Simulation summary

PdPt₇Bi₂Sb₂ [No. 139] by DFT (r2SCAN) → ΔE_hull 38 meV/atom, atomization energy per atom 4.71 eV per atom, density of states at the Fermi level 0.59 per eV per atom, unrenormalised electronic heat capacity coefficient 16.6 mJ/(mol K²), crystallographic density D_x 14.16 g/cm3, formation enthalpy with spin-orbit coupling -0.198 eV per atom
Mn2Ni2IrPtAl2 [P-4m2] by DFT (r2SCAN) → ΔE_hull 26 meV/atom, atomization energy per atom 5.14 eV per atom, density of states at the Fermi level 0.45 per eV per atom, unrenormalised electronic heat capacity coefficient 8.40 mJ/(mol K²), crystallographic density D_x 10.47 g/cm3, formation enthalpy with spin-orbit coupling -0.665 eV per atom
MgSnSb2 [I-42d] by r²SCAN+rVV10 → vibrational entropy at 50 K 30.0 J/(mol K), vibrational entropy at 100 K 68.0 J/(mol K), vibrational entropy at 200 K 124.0 J/(mol K), vibrational entropy at 298 K 160.8 J/(mol K), vibrational entropy at 600 K 228.8 J/(mol K), vibrational entropy at 1000 K 279.2 J/(mol K)
P₂Te₂O₉ [No. 9] by DFT (r2SCAN) → vibrational entropy at 50 K 21 J/(mol K), vibrational entropy at 100 K 66 J/(mol K), vibrational entropy at 200 K 159 J/(mol K), vibrational entropy at 298 K 237 J/(mol K), vibrational entropy at 600 K 415 J/(mol K), vibrational entropy at 1000 K 566 J/(mol K); vs experimental value: standard entropy 249.1 J/(mol K) (298 K)
CaPtIn [No. 62] by DFT (r2SCAN) → constant-volume heat capacity (Cv, 50 K) 32.7 J/(mol K), constant-volume heat capacity (Cv, 100 K) 57.6 J/(mol K), constant-volume heat capacity (Cv, 200 K) 69.6 J/(mol K), constant-volume heat capacity (Cv, 298 K) 72.6 J/(mol K), constant-volume heat capacity (Cv, 600 K) 74.1 J/(mol K), constant-volume heat capacity (Cv, 1000 K) 74.7 J/(mol K)
Ca2Ir [Fm-3m] by DFT (PBEsol) → lowest zone-center optical phonon frequency (negative if imaginary) 145.2 cm^-1, average linear thermal expansion coefficient at 300 K 12.89 10⁻⁶/K, mean Gruneisen parameter ⟨γ⟩ (300 K) 1.287, constant-pressure heat capacity (Cp) at 300 K 74.52 J/(mol K), entropy at 298.15 K 119.25 J/(mol K)
Cs₂MgH₄ [No. 62] by DFT (r2SCAN) → vibrational entropy at 50 K 43.4 J/(mol K), vibrational entropy at 100 K 86.1 J/(mol K), vibrational entropy at 200 K 145.6 J/(mol K), vibrational entropy at 298 K 189.0 J/(mol K), vibrational entropy at 600 K 283.5 J/(mol K), vibrational entropy at 1000 K 364.0 J/(mol K)
Ta₃W₂Mo(110) surface [No. 123], 4.5 Å film by PBEsol+DMFT → Sommerfeld coefficient 21.660 mJ/(mol K²)
CaFe₂(P₂O₇)₂ [No. 2] by r²SCAN+U → constant-volume heat capacity (Cv, 50 K) 48 J/(mol K), constant-volume heat capacity (Cv, 100 K) 136 J/(mol K), constant-volume heat capacity (Cv, 200 K) 262 J/(mol K), constant-volume heat capacity (Cv, 298 K) 338 J/(mol K), constant-volume heat capacity (Cv, 600 K) 449 J/(mol K), constant-volume heat capacity (Cv, 1000 K) 494 J/(mol K)
Ba₃AgGa [No. 12] by DFT (r2SCAN) → ΔE_hull 46 meV/atom, atomization energy per atom 2.63 eV per atom, density of states at the Fermi level 0.79 per eV per atom, unrenormalised electronic heat capacity coefficient 9.35 mJ/(mol K²), crystallographic density D_x 4.48 g/cm3
TiV2Mn3 [P4/mmm] by DFT (r2SCAN) → ΔE_hull 0.0 meV/atom, atomization energy per atom 4.15 eV per atom, density of states at the Fermi level 0.52 per eV per atom, unrenormalised electronic heat capacity coefficient 7.32 mJ/(mol K²), crystallographic density D_x 6.55 g/cm3
Cr₂GeN [No. 63] by DFT (r2SCAN) → ΔE_hull 84 meV/atom, atomization energy per atom 4.26 eV per atom, density of states at the Fermi level 0.69 per eV per atom, unrenormalised electronic heat capacity coefficient 6.48 mJ/(mol K²), crystallographic density D_x 6.75 g/cm3
V₂ZrN [No. 65] by PBEsol+DMFT → Sommerfeld coefficient 12.788 mJ/(mol K²)
VCrP [No. 189] by DFT (r2SCAN) → ΔE_hull 17 meV/atom, atomization energy per atom 4.48 eV per atom, density of states at the Fermi level 0.72 per eV per atom, unrenormalised electronic heat capacity coefficient 5.10 mJ/(mol K²), crystallographic density D_x 6.28 g/cm3
EuCo₂P₂ [No. 139] by DFT (r2SCAN) → ΔE_hull 0.0 meV/atom, atomization energy per atom 4.59 eV per atom, density of states at the Fermi level 0.63 per eV per atom, unrenormalised electronic heat capacity coefficient 7.45 mJ/(mol K²), crystallographic density D_x 7.15 g/cm3; vs experimental value: Sommerfeld coefficient 23.7 mJ/(mol K²) (from 1.8 to 5 K, by relaxation calorimetry, on a single crystal)
Fe2P-type Pd₂Ge by DFT (r2SCAN) → vibrational entropy at 50 K 15.6 J/(mol K), vibrational entropy at 100 K 44.1 J/(mol K), vibrational entropy at 200 K 87.0 J/(mol K), vibrational entropy at 298 K 114.9 J/(mol K), vibrational entropy at 600 K 166.2 J/(mol K), vibrational entropy at 1000 K 204.0 J/(mol K)